First-principles data

Compound	Space group	Case	measured	Method	Result
In2O3	Pbcn	+3% biaxial strain in the (010) plane	unstrained In2O3 (R-3c): volume 12.61 Å³/atom (diffraction)	PBEsol	volume 12.8 Å³ per atom
cubic AgCl (111)/cubic CaF2 (111)	-	-	-	r²SCAN+rVV10	work of separation 0.415 J/m^2; shortest film–substrate distance 2.43 angstrom; dipole-induced potential shift at the interface 0.406 eV